Calculated properties

When tetragonal CuHfMgZr (P4mm) is calculated with r2SCAN, the absorption of a small sphere in water (400 to 700 nm) is 15 μm²/μm³ and the absorption of a small sphere in water (700 to 1350 nm) is 4.0 μm²/μm³.
We ran DD-RSH-CAM on rhombohedral NiSiO<sub>3</sub> (nickel metasilicate) (R-3) (-0.75% strain applied along the [0001] axis) and found that its net moment is 0.4 μB/atom.
We ran r2SCAN on tetragonal AsFSrZn (P4/nmm) and found that its quadrupole coupling size (Zn) is 2.51 MHz, its highest NQR line (Zn) is 0.754 MHz, its field gradient Vzz (As) is -0.52 ×10²¹ V/m², its field gradient's asymmetry (As) is 0.00, its quadrupole coupling size (As) is 3.88 MHz and its highest NQR line (As) is 1.94 MHz.
We ran r²SCAN+rVV10 on monoclinic La<sub>6</sub>P<sub>2</sub>Se<sub>3</sub>Te (C2/m) and found that its elastic constant (C46) is -11.9 GPa.
When monoclinic Ga<sub>5</sub>Ni<sub>2</sub>Sc<sub>4</sub> (P2/m) is calculated with r2SCAN, the width of hyperbolic range is 0.00 eV and the mean interband ε2 from 800 to 2500 nm is 44.
When tetragonal P<sub>2</sub>Pd<sub>4</sub>SnSr (P4/mmm) is calculated with r2SCAN, the electrons per atom (filled shells, Pd 4d) is 9.3, the band centre from the Fermi level (filled shells, Pd 4d) is -3.41 eV, the electrons per atom (filled shells, Sn 5s) is 1.4, the band centre from the Fermi level (filled shells, Sn 5s) is -8.02 eV, the electrons per atom (filled shells, Sn 5p) is 2.6 and the band centre from the Fermi level (filled shells, Sn 5p) is -3.68 eV.
We ran r²SCAN + SOC on hexagonal B<sub>6</sub>Cr<sub>2</sub>Sc (P6/mmm) and found that its orbital moments (spins along c, Sc) is -0.002 μB and its orbital moments (spins along a, Sc) is -0.002 μB.
When monoclinic Cl<sub>5</sub>Cs (C2/m) is calculated with r²SCAN+rVV10, the volume is 30 Å³/atom.
We ran r²SCAN with HSE06 band edges on magnesium at the gallium position (Mg<sub>Ga</sub>) in orthorhombic Al<sub>4</sub>GaP<sub>5</sub> (Imm2) (under the most favorable growth conditions for the defect) (remark: further charges may be stable) and found that its formation energy with Fermi level at valence band top (charge +1) is 2.35 eV, its formation energy with Fermi level at valence band top (charge 0) is 1.54 eV and its formation energy with Fermi level at valence band top (charge -1) is 1.82 eV.
When the magnesium interstitial (Mg<sub>i</sub>) in cubic scandium sesquioxide is calculated with DD-RSH-CAM (remark: further charges may be stable), the zero phonon line (hole capture at charge +1) is 5.79 eV, the relaxation energy (hole capture at charge +1) is 1.13 eV, the mean phonon energy (hole capture at charge +1) is 65 meV, the lower bound on the Huang Rhys factor (hole capture at charge +1) is 17.4, the classical barrier to nonradiative capture (hole capture at charge +1) is 4.83 eV and the emission peak if radiative (hole capture at charge +1) is 4.66 eV.
We ran r2SCAN on trigonal CoIO<sub>6</sub>Sr (P312) and found that its field gradient Vzz (Sr) is -7.94 ×10²¹ V/m², its field gradient's asymmetry (Sr) is 0.00, its quadrupole coupling size (Sr) is 58.5 MHz, its highest NQR line (Sr) is 9.76 MHz, its field gradient Vzz (Co) is 0.89 ×10²¹ V/m² and its field gradient's asymmetry (Co) is 0.00.
We ran HSE06 on tetragonal AgF<sub>6</sub>HgIn (P4<sub>2</sub>nm) and found that its calculated least direct gap is 2.23 eV, its calculated band gap with spin-orbit coupling is 2.04 eV and its calculated least direct gap with spin-orbit coupling is 2.15 eV.
When monoclinic IrPa<sub>2</sub>S<sub>6</sub> (P2<sub>1</sub>/c) is calculated with r2SCAN, the nearest neighbours (Ir–S) is 2.38 Å and the nearest neighbours (Pa–S) is 2.65 Å.
We ran WC on orthorhombic AsIn<sub>2</sub>Sb (Pmn2<sub>1</sub>) and found that its calculated band gap is 0.0 eV. When InAs0.50Sb0.50 (alloy, zinc blende, F-43m) is measured, the band gap is 0.11 eV (film, 5 K, magneto-infrared transmission).
When Pt(001) on top of ilmenite-structured ZnTiO<sub>3</sub>(10−14) is calculated with r²SCAN+rVV10 with HSE06 band edges, the electron barrier is 2.24 eV.
We ran PBEsol on a (110) slab of Au<sub>4</sub>Si (approximately 8 Å thick, with Ag on the outermost Au sites) and found that its mean distance to the nearest neighbour is 2.457 Å, its height between the outermost atoms is 6.845 Å and its distance from a replaced site to the nearest atom of the rest of the film is 2.535 Å.
We ran r²SCAN+U on NaV2O5 (Pmn21) and found that its energy above hull is 0.0 meV/atom and its density is 3.48 g/cm³. Experimentally, it has a density of 3.42 g/cm³ (α', directly measured density).
When hexagonal HgNiO<sub>2</sub> (P6<sub>3</sub>/mmc) is calculated with r²SCAN+U, the volume is 13 Å³/atom.
We ran r²SCAN+DMFT at 600 K on ScMo2(BO3)3 (P-3c1) (double counting: following, bands: r2scan, kelvin: 600) and found that its magnetic ions' share of the states at the poorer edge of the gap by DMFT, taken as 0 if there is no gap or a wide band sets it is 80 %.
When glassy zinc gallium zirconium aluminum oxide (Ga/(Zn+Ga+Zr+Al) = 0.23, Zr/(Zn+Ga+Zr+Al) = 0.16, Al/(Zn+Ga+Zr+Al) = 0.11) is calculated with r²SCAN with HSE06's shift (remark: a learned potential made the glass), the refractive index at 633 nm is 1.944.
When rhombohedral MgZr<sub>2</sub> (R-3m) is calculated with PBEsol, the energy of formation is 0.0 eV/atom.
We ran r2SCAN on monoclinic AgBaTe<sub>2</sub> (C2/c) and found that its density is 6.42 g/cm³ and its cohesive energy is 3.46 eV/atom.
When Pb5ZrTi4O15 (Cmm2) is calculated with r²SCAN+rVV10, the net moment is 0.0 μB/atom.
We ran r2SCAN on rhombohedral Ga<sub>4</sub>HgP<sub>4</sub>Se (R3m) and found that its mean electron mass is 0.12 m_e.